antifluorite Li2O, pressure: 2.5 GPa | PBEsol | volume per atom: 8 Å^3/atom; vs experiment: Li2O (Fm-3m) at ambient pressure: volume = 8.19 Å³/atom (diffraction)
NaAu4Zn4 (space group P4/mbm) | r2SCAN | volume per atom: 19 Å^3/atom
FeOsCl6 (space group R-3) | r2SCAN+U | volume per atom: 22 Å^3/atom
B2 KCl | r2SCAN+rVV10 | volume per atom: 26 Å^3/atom; vs experiment: KCl (Fm-3m): volume = 31.08 Å³/atom (298 K, diffraction)